T12-elemental silicon
functional: r2SCANh
computed minimum direct band gap: 2.32 eV
mass density: 2.25 g/cm^3
expt.: Si (Fd-3m): smallest direct gap 3.38 eV (298 K, approximate, transition at zone centre, electromodulation reflectance); Si (cubic, Fd-3m): density 2.33 g/cm³ (298 K)

CaIrPtSi2 (P4/nmm)
functional: DFT-r2SCAN
elastic stiffness C11: 243 GPa
elastic stiffness C12: 111 GPa
elastic stiffness C13: 114 GPa
elastic stiffness C33: 218 GPa
elastic stiffness C44: 64.1 GPa
elastic stiffness C66: 81.5 GPa

hafnium(IV) selenite (P21/c), conduction-band electrons
functional: HSE06 + spin-orbit coupling
absolute Seebeck coefficient S(T = 300 K) at doping level N = 1e+18 cm⁻³: -535 uV/K
absolute Seebeck coefficient S(T = 300 K) at doping level N = 1e+19 cm⁻³: -340 uV/K
absolute Seebeck coefficient S(T = 300 K) at doping level N = 1e+20 cm⁻³: -168 uV/K
absolute Seebeck coefficient S(T = 300 K) at doping level N = 1e+21 cm⁻³: -65 uV/K

Sc4Ir3 (R-3m)
functional: DFT-r2SCAN
remark: metallic, and in good metals electrons carry most of the heat
electronic thermal conductivity from the Wiedemann–Franz law at 300 K: 30 W/(m·K)
Pugh's ductility index (B/G): 2.60
vl: 4.63 km/s
speed of sound (transverse waves): 2.33 km/s
average sound velocity: 2.62 km/s
Debye temp.: 294 K
minimal lattice thermal conductivity (k_min): 0.74 W/(m·K)

CaSnN2 (R-3m), T = 300 K
functional: DFT-r2SCAN
lattice thermal conductivity along the a axis within a single 100 nm grain: 12 W/(m·K)
phonon thermal conductivity in the b direction inside one 100 nm grain: 12 W/(m·K)
c-axis κph within one 100 nm crystallite: 6.8 W/(m·K)

Sr4Pd2Ga3 (C2/m)
functional: DFT-r2SCAN
optical reflectivity R at 450 nm: 46 %
optical reflectivity R at 550 nm: 61 %
optical reflectivity R at 633 nm: 63 %
optical reflectivity R at 650 nm: 64 %

Ti4WC4N (R-3m)
functional: DFT-r2SCAN
CIELAB lightness L*: 65
a* value: 3
b* (CIELAB color): -5
C* (CIELAB color): 6

ordered Cd0.25Zn0.75O (Pmn21), N_{O} defect, Wyckoff position 2a at (0, 0.16, 0.58), chemical potentials most favourable to the defect
functional: r2SCAN with HSE06 band edges
formation energy for EF in the middle of the band gap: 3.01 eV

C28H22N4O2 (P-1)
functional: r2SCAN+rVV10
elastic stiffness C24: 0.7 GPa
elastic stiffness C25: 0.0 GPa
elastic stiffness C26: 7.3 GPa
elastic stiffness C34: -6.9 GPa
elastic stiffness C35: 1.2 GPa
elastic stiffness C36: -0.1 GPa

C5H4O3 (P21/c)
functional: r2SCAN+rVV10
average partial charge on carbon by Bader partitioning: 0.51 e
average partial charge on hydrogen by Bader partitioning: 0.27 e
average partial charge on oxygen by Bader partitioning: -1.21 e

Tl3CoCl6 (Cmc21)
functional: r2SCAN+U+rVV10
magnetization: 0.16 T
spin polarization at the Fermi level: -35 %

Mg2PN3 (Cmc21), biaxial ε∥ = -1%, (100) plane
functional: HSE06+BSE
Eb (lowest direct exciton): 0.567 eV
BSE refractive index at 589 nm: 2.117

Mg4Au2In5 (P2/m)
functional: DFT-r2SCAN
bulk resistivity times mean free path along the axis where the product is largest: 15.1 ×10⁻¹⁶ Ω m²

rock-salt HgS (Fm-3m)
functional: DFT-HSE06
N(E) within ~0.2 eV of EF: 0.340 states/eV per atom
mean magnitude of the group velocity on the Fermi surface: 4.983 10⁵ m/s
c11: 90.33 GPa
c12: 73.18 GPa
c44: 27.96 GPa

YCdInS4 (Imma)
functional: DFT-r2SCAN
average volume of yttrium atoms by Bader partitioning: 14.2 Å^3
average volume of cadmium atoms by Bader partitioning: 21.4 Å^3
average volume of indium atoms by Bader partitioning: 15.3 Å^3
average volume of sulfur atoms by Bader partitioning: 30.0 Å^3

Cd6HgSe3Te4 (R3m)
functional: TASK
electron effective mass: 0.11 m₀

In2ZrBr2Cl4 (C2/m)
functional: r2SCAN+rVV10
electric field gradient Vzz at Cl: 2.95 ×10²¹ V/m²
quadrupole asymmetry parameter for chlorine: 0.14
abs(CQ) for Cl: 5.82 MHz
highest Cl NQR frequency: 2.92 MHz

LiNpSeS (R3m)
functional: DFT-r2SCAN
average volume of lithium atoms by Bader partitioning: 4.1 Å^3
average volume of neptunium atoms by Bader partitioning: 21.3 Å^3
average volume of selenium atoms by Bader partitioning: 35.5 Å^3
average volume of sulfur atoms by Bader partitioning: 32.0 Å^3

As0.75Bi1.25S3 (Pnma), random-alloy phase
functional: r2SCAN+rVV10
formation energy from the elements: -0.33 eV/atom

Tl4PbTe3 (I4/mcm)
functional: vdW-DF3-opt2
computed band gap: 0.07 eV
expt.: band gap 0.19 eV (tetragonal, single crystal, ellipsometry / UV-vis diffuse reflectance)

Cd4TeSe2S (I-42m)
functional: DFT-r2SCAN
ion-clamped dielectric constant (r²SCAN): 6.57

K3Np2PuSe6 (C2/m)
functional: r2SCAN+rVV10
volume: 30.2 Å3/atom

Sr2MgPd3Ga4 (P-4m2)
functional: DFT-r2SCAN
Pd 4d electron count per atom (filled states): 9.4
EF-referenced center of mass of the occupied Pd 4d partial DOS: -3.28 eV
Ga 4s electron count per atom (filled states): 1.4
EF-referenced center of mass of the occupied Ga 4s partial DOS: -6.26 eV
Ga 4p electron count per atom (filled states): 2.4
EF-referenced center of mass of the occupied Ga 4p partial DOS: -2.33 eV

Zn3In5 (P-1)
functional: DFT-r2SCAN
Zn 3d electron count per atom (filled states): 10
EF-referenced center of mass of the occupied Zn 3d partial DOS: -7.73 eV
In 5s electron count per atom (filled states): 1.4
EF-referenced center of mass of the occupied In 5s partial DOS: -5.06 eV
In 5p electron count per atom (filled states): 2.2
EF-referenced center of mass of the occupied In 5p partial DOS: -3.34 eV